Calculated properties

Calculations on ZnAgYLa (P4mm) with DFT-r2SCAN (remark: metallic, and in good metals electrons carry most of the heat) yield a bulk over shear modulus of 2.29, a longitudinal sound speed of 3.77 km/s, a transverse sound speed of 1.98 km/s, a mean sound speed of 2.21 km/s, a Debye temperature of 225 K and a minimum lattice thermal conductivity of 0.50 W/(m K).
With DFT-r2SCAN, we obtain for Rh2Ca (Fd-3m) a mean on site force constant (Ca) of 87 N/m and a mean on site force constant (Rh) of 116 N/m.
In experiments on ZrGeO4 (I41/a), the highest zone-centre phonon is 802 cm⁻¹ (powder, Raman spectroscopy). Calculations on ZrGeO4 (I41/a) with DFT-PBEsol (remark: without LO-TO splitting) yield a highest zone-center phonon of 766 cm-1.
Calculations on MnHF5 (C2/c) with DFT-HSE06 yield a sizes of the largest moments within atomic spheres (Mn) of 2.43 μB.
Calculations on Tb2Co(SO4)2(TeO3)2 (P-1) with r2SCAN+U yield an electron density of states mass of 11 m_e, an effective density of conduction states at 300 K of 9.3e+20 per cm³, a distance to the next conduction band of its spin of 0.32 eV, a distance to the conduction bottom of the other spin of 0.37 eV, a hole mass of 12 m_e and a hole density of states mass of 7.1 m_e.
Calculations on a neutral Te monovacancy (V(Te)) in AlMg2AgTe4 (I-42m) (Te-rich) with r2SCAN+rVV10 yield a formation energy of 3.1 eV.
Calculations on PdMgAs (P4/nmm) with DFT-r2SCAN yield a plasma frequency of 4.36 eV, a rms Fermi velocity of 5.29 ×10⁵ m/s, a resistivity times mean free path of 14.1 ×10⁻¹⁶ Ω m², a lowest plasma frequency of 4.24 eV, a highest plasma frequency of 4.58 eV and a resistivity times mean free path along best axis of 13.2 ×10⁻¹⁶ Ω m².
With r2SCAN+SOC, we obtain for the (100) surface of Ti3InN (C2/m) (8.9 Å film) a surface energy of 1.7 J/m2.
Calculations on Sn on In's site in In2TeO6 (P321) (site 3f at 0.71 0 0.5) with r2SCAN with HSE06 band edges yield a transition level above valence band (+1/0) of 3.06 eV and a transition level below conduction band (+1/0) of 0.02 eV.
Calculations on GaPt2Se3 (P-3m1) with r2SCAN+rVV10 yield an absorption of a small sphere in water (400 to 700 nm) of 13 μm²/μm³ and an absorption of a small sphere in water (700 to 1350 nm) of 4.9 μm²/μm³.
With DFT-HSE06, we obtain for an O monovacancy (V(O)) in PrNaO2 (I41/amd) (remark: further charges may be stable; 4f levels left out) a transition level above valence band (+2/+1) of 2.49 eV, a transition level below conduction band (+2/+1) of 2.25 eV, a transition level above valence band (+1/0) of 3.69 eV and a transition level below conduction band (+1/0) of 1.05 eV.
With r2SCAN with spin–orbit coupling, we obtain for NaBe2InF8 (C2/m) a valence spin splitting of 0.00 meV, a valence spin splitting coefficient α of 0.00 eV Å, a conduction spin splitting of 0.00 meV and a conduction spin splitting coefficient α of 0.00 eV Å.
Calculations on Cr2Ho2C3 (C2/m) with DFT-r2SCAN yield a nearest neighbours (Cr–C) of 1.88 Å and a nearest neighbours (Ho–C) of 2.44 Å.
With r2SCAN+rVV10, we obtain for P4/mmm MnPt(110) grown on Cmcm La3TaO7(100) (remark: this method failed a lab check: work of separation) a work of separation of 1.21 J/m².
Calculations on LiScB4H16 (Ccc2) with DFT-r2SCAN yield a formation energy of -0.3 eV/atom.
Calculations on bismuth oxyiodate (BiO(IO3)) (Pca21) with r2SCAN+rVV10 and r2SCAN (remark: signs depend on the cell's orientation) yield a piezoelectric strain coefficient (d15) of 33.2 pC/N, a piezoelectric strain coefficient (d24) of 1.5 pC/N, a piezoelectric strain coefficient (d31) of 6.6 pC/N, a piezoelectric strain coefficient (d32) of -2.5 pC/N and a piezoelectric strain coefficient (d33) of 19.1 pC/N.